Calculated properties

CsPbMgCl6 (space group P312)
functional: DFT-HSE06
calculated least direct gap: 0.92 eV
calculated band gap with spin-orbit coupling: 0.76 eV

CuOsF7 (space group Imma)
functional: DFT-HSE06
calculated least direct gap: 3.38 eV

Ag1 As1 Mg1 S3 (space group No. 198)
functional: DFT-HSE06
calculated least direct gap: 3.07 eV

Gd3 Mg2 O14 Sb3 (space group No. 166)
functional: DFT-HSE06
calculated least direct gap: 4.81 eV
calculated band gap with spin-orbit coupling: 4.60 eV

C5 N18 Na2 Th8 (space group No. 166)
functional: DFT-HSE06
calculated least direct gap: 3.14 eV

K3NaU3S8 (space group R-3m)
functional: DFT-HSE06
calculated least direct gap: 2.47 eV

Rb2BeO2 (space group I4/mmm)
functional: DFT-r2SCAN
calculated least direct gap: 3.21 eV

Cr2 I1 O8 Pa1 (space group No. 65)
functional: DFT-HSE06
calculated least direct gap: 3.02 eV
calculated band gap with spin-orbit coupling: 2.53 eV

Ge1 K1 Rb1 S1 Se2 (space group No. 12)
functional: r2SCAN+rVV10
calculated least direct gap: 2.14 eV

Bi2MgTiO6 (space group R3)
functional: DFT-r2SCAN
calculated least direct gap: 3.22 eV
calculated band gap with spin-orbit coupling: 2.85 eV

C15H8Br2N2 (space group No. 2)
functional: DFT-HSE06
calculated least direct gap: 3.35 eV
calculated band gap with spin-orbit coupling: 3.24 eV

Au1 O2 Zn1 (space group No. 2)
functional: DFT-HSE06
calculated least direct gap: 2.13 eV
calculated band gap with spin-orbit coupling: 1.70 eV
calculated least direct gap with spin-orbit coupling: 2.07 eV

trigonal tellurium (space group No. 152)
functional: DFT-HSE06
calculated least direct gap: 0.96 eV
measured: band gap 0.34 eV (300 K)

Ag1 Ba1 F6 Zn1 (space group No. 5)
functional: DFT-HSE06
calculated least direct gap: 2.94 eV

Br2 S2 Sm1 Y1 (space group No. 25)
functional: DFT-HSE06
remark: 4f levels left out
calculated least direct gap: 3.75 eV

ScSI (space group Pmmn)
functional: r2SCAN+rVV10
calculated least direct gap: 2.04 eV
calculated band gap with spin-orbit coupling: 1.84 eV

C9H11NOS (space group No. 2)
functional: DFT-HSE06
calculated least direct gap: 3.99 eV
calculated band gap with spin-orbit coupling: 3.94 eV

Ca1 Cl8 Pb2 Sr1 (space group No. 10)
functional: DFT-HSE06
calculated least direct gap: 4.50 eV
calculated band gap with spin-orbit coupling: 3.90 eV
calculated least direct gap with spin-orbit coupling: 3.90 eV

Br1 Fe1 H1 O1 (space group No. 12)
functional: r2SCAN+U+rVV10
calculated least direct gap: 3.39 eV

C10H12N2O3S (space group No. 2)
functional: DFT-HSE06
calculated least direct gap: 3.24 eV
calculated band gap with spin-orbit coupling: 3.18 eV

Li1 Mn3 O8 Zn2 (space group No. 12)
functional: r2SCAN+U
calculated least direct gap: 1.11 eV

Be2 Se1 Te1 (space group No. 115)
functional: DFT-HSE06
calculated least direct gap: 2.62 eV
calculated band gap with spin-orbit coupling: 2.36 eV
calculated least direct gap with spin-orbit coupling: 2.36 eV

wurtzite-stannite Cu2CdGeS4 (space group Pmn21)
functional: DFT-HSE06
calculated least direct gap: 1.68 eV
calculated band gap with spin-orbit coupling: 1.67 eV
measured: band gap 2.05 eV (orthorhombic wurtzite-like, quoted from earlier experiment)

C7H6O4S (space group No. 14)
functional: DFT-HSE06
calculated least direct gap: 3.84 eV
calculated band gap with spin-orbit coupling: 3.82 eV

Fe1 Li4 O6 Zn1 (space group No. 5)
functional: DFT-HSE06
calculated least direct gap: 1.15 eV

NaTaNb12O33 (space group Amm2)
functional: DFT-HSE06
calculated least direct gap: 3.30 eV

UO2F2 (space group R-3m)
functional: DFT-HSE06
calculated least direct gap: 5.00 eV
calculated band gap with spin-orbit coupling: 4.50 eV
calculated least direct gap with spin-orbit coupling: 4.50 eV

Hg2 I6 Tl2 Zr1 (space group No. 12)
functional: r2SCAN+rVV10
calculated least direct gap: 1.45 eV
calculated band gap with spin-orbit coupling: 1.26 eV

ZrNF (zirconium nitride fluoride) (space group No. 14)
functional: DFT-HSE06
calculated least direct gap: 3.75 eV
density: 5.45 g/cm³
energy above competing phases: -95 meV/atom

Ba2 La1 Se4 Tl1 (space group No. 10)
functional: DFT-HSE06
calculated least direct gap: 1.80 eV
calculated band gap with spin-orbit coupling: 1.13 eV
calculated least direct gap with spin-orbit coupling: 1.78 eV

P3 Pd2 Sr1 (space group No. 14)
functional: DFT-HSE06
calculated least direct gap: 0.73 eV
calculated band gap with spin-orbit coupling: 0.58 eV

Nd2B6O10(OH)4·H2O (space group No. 15)
functional: DFT-HSE06
remark: 4f levels left out
calculated least direct gap: 7.39 eV